Crystal & Space group & Case & Theory & Remark & Result & experiment \\
\hline
C$_{22}$H$_{16}$CoN$_{14}$S$_{2}$ & P$\bar{1}$, #2 & - & HSE06 & - & calculated lowest direct bandgap 3.53 eV & - \\
LiTl$_{2}$SbO$_{6}$ & R3, #146 & - & HSE06 & - & calculated lowest direct bandgap 1.98 eV; calculated energy gap including spin-orbit interaction 1.96 eV; calculated minimum direct band gap with spin-orbit coupling 1.96 eV & - \\
Ac$_{2}$CuCoO$_{6}$ & C2/m, #12 & - & HSE06 & - & calculated lowest direct bandgap 2.06 eV; calculated energy gap including spin-orbit interaction 1.22 eV & - \\
LiTlIBr & P6$_{3}$mc, #186 & - & r²SCAN+rVV10 & - & calculated lowest direct bandgap 3.66 eV; calculated energy gap including spin-orbit interaction 3.23 eV & - \\
sodium sulfite & P$\bar{3}$, #147 & - & r²SCAN0 & - & calculated lowest direct bandgap 7.85 eV & - \\
C$_{16}$H$_{8}$Br$_{2}$F$_{4}$N$_{2}$ & P$\bar{1}$, #2 & - & HSE06 & - & calculated lowest direct bandgap 4.18 eV; calculated energy gap including spin-orbit interaction 4.09 eV & - \\
K$_{3}$PdHS$_{2}$O$_{6}$Cl$_{2}$ & Cmc2$_{1}$, #36 & - & HSE06 & - & calculated lowest direct bandgap 3.70 eV; calculated energy gap including spin-orbit interaction 3.67 eV & - \\
thorium oxytelluride & P4/nmm, #129 & using the r²SCAN-relaxed structure & LAK & it relaxed far from the starting structure & calculated lowest direct bandgap 1.26 eV & optical gap = 1.45 eV (at an unstated temperature, by optical absorption, on a single crystal) \\
Ba$_{2}$(O$_{2}$)F$_{2}$ & Cmce, #64 & - & HSE06 & - & calculated lowest direct bandgap 4.34 eV; calculated energy gap including spin-orbit interaction 4.32 eV; crystallographic density D$_{x}$ 5.31 g/cm3; E$_{compound}$ − E$_{competing}$ phases 186 meV per atom & - \\
K2ThBr2Cl4 & I4/mmm & - & HSE06 & - & calculated lowest direct bandgap 5.76 eV; calculated energy gap including spin-orbit interaction 5.64 eV; calculated minimum direct band gap with spin-orbit coupling 5.64 eV & - \\
MgTcF$_{6}$ & P$\bar{3}$1c, #163 & - & HSE06 & - & calculated lowest direct bandgap 4.48 eV & - \\
Zn$_{3}$BeS$_{4}$ & P$\bar{4}$3m, #215 & - & r2SCAN & - & calculated lowest direct bandgap 3.39 eV & - \\
Mo$_{4}$O$_{11}$ & Pc, #7 & - & r²SCAN+U & - & calculated lowest direct bandgap 0.80 eV & - \\
FeTaSe$_{3}$ & Cmc2$_{1}$, #36 & - & HSE06 & - & calculated lowest direct bandgap 0.34 eV & - \\
TlH$_{2}$PO$_{3}$Se & Cm, #8 & - & HSE06 & - & calculated lowest direct bandgap 3.90 eV; calculated energy gap including spin-orbit interaction 3.63 eV; calculated minimum direct band gap with spin-orbit coupling 3.63 eV & - \\
gallium dichloride & Pnna, #52 & - & HSE06 & - & calculated lowest direct bandgap 4.55 eV; calculated energy gap including spin-orbit interaction 4.54 eV & - \\
GaGeAsSe & P3m1 & - & HSE06 & - & calculated lowest direct bandgap 1.15 eV; calculated energy gap including spin-orbit interaction 1.12 eV & - \\
C21H15F2NO & P21 & - & HSE06 & - & calculated lowest direct bandgap 3.93 eV; calculated energy gap including spin-orbit interaction 3.93 eV & - \\
EuPtSbO$_{6}$ & P$\bar{3}$1c, #163 & - & HSE06 & - & calculated lowest direct bandgap 2.24 eV & - \\
Rb2SrCl4 & Pbam & - & HSE06 & - & calculated lowest direct bandgap 6.35 eV; calculated energy gap including spin-orbit interaction 6.33 eV & - \\
Y$_{2}$CuGe$_{2}$O$_{8}$ & Cm, #8 & - & HSE06 & - & calculated lowest direct bandgap 4.03 eV & - \\
Li$_{2}$V$_{2}$Se$_{3}$S & P3m1, #156 & - & HSE06 & - & calculated lowest direct bandgap 1.36 eV & - \\
Cs$_{2}$ThCl$_{4}$F$_{2}$ & C2/m, #12 & - & HSE06 & - & calculated lowest direct bandgap 6.55 eV; calculated energy gap including spin-orbit interaction 6.49 eV; calculated minimum direct band gap with spin-orbit coupling 6.55 eV & - \\
Ca3Sc2NpN6 & C2/m & - & HSE06 & - & calculated lowest direct bandgap 2.80 eV & - \\
LaFe$_{2}$Br$_{8}$ & Cm, #8 & - & HSE06 & - & calculated lowest direct bandgap 1.70 eV & - \\
Rb3Ca2CuCl9 & C2/m & - & HSE06 & - & calculated lowest direct bandgap 2.72 eV & - \\
BeScON & P3m1, #156 & - & HSE06 & - & calculated lowest direct bandgap 4.84 eV & - \\
ZnTaO$_{3}$F & P$\bar{1}$, #2 & - & GW (G₀W₀@r²SCAN) & - & calculated lowest direct bandgap 7.01 eV; quasiparticle renormalization factor Z at the CBM 0.81; calculated energy gap including spin-orbit interaction 6.79 eV; calculated minimum direct band gap with spin-orbit coupling 6.99 eV & - \\
ZnNi$_{2}$O$_{4}$ & I4$_{1}$/a, #88 & - & HSE06 & - & calculated lowest direct bandgap 2.13 eV & - \\
BiScSe$_{3}$ & R3m, #160 & - & HSE06 & - & calculated lowest direct bandgap 1.51 eV & - \\
orthorhombic YF3 & Pnma & - & GW (G₀W₀@r²SCAN) & - & calculated lowest direct bandgap 12.26 eV; Z(VBM) 0.81; quasiparticle renormalization factor Z at the CBM 0.87; calculated energy gap including spin-orbit interaction 12.25 eV; calculated minimum direct band gap with spin-orbit coupling 12.25 eV & - \\
ScCm(BO$_{3}$)$_{2}$ & R$\bar{3}$, #148 & - & HSE06 & - & calculated lowest direct bandgap 5.99 eV; calculated energy gap including spin-orbit interaction 5.57 eV & - \\